Simulation summary

crystal	space group	method	remark	result	measured
RbZn₂BO₃Cl₂	R32, rhombohedral	evGW@r²SCAN	-	calculated bandgap 7.56 eV	optical gap = 6.25 eV (UV absorption edge)
Zr₂FePdBi₂ intermetallic	I4̄2d, tetragonal	r²SCAN + spin-orbit coupling	The undoped crystal's own electrons and holes change the coefficient by 10 μV/K or more up to 10¹⁸ per cm³ at 600 K and up to 10¹⁹ at 900 K, and the second set's often at heavier doping and lower temperature too. Those values, of which some even have their sign reversed, hang on the gap, and on giving electrons and holes the same relaxation time. HSE06 gives these bands a gap of 1.00 eV	S (undoped, τ ∝ 1/DOS, 600 K) -512 μV K⁻¹; S (undoped, τ ∝ 1/DOS, 900 K) -340 μV K⁻¹	-
yttrium zirconium iridium germanide (Y₂ZrIr₄Ge₃)	P4̄m2, tetragonal	r²SCAN	-	DOS at EF with SOC 0.39 per eV per atom	-
NbAu4	I4/mmm	r²SCAN	-	niobium 4d density of states at the Fermi energy per eV per niobium atom 1.20; gold 5d density of states at the Fermi energy per eV per gold atom 0.12	-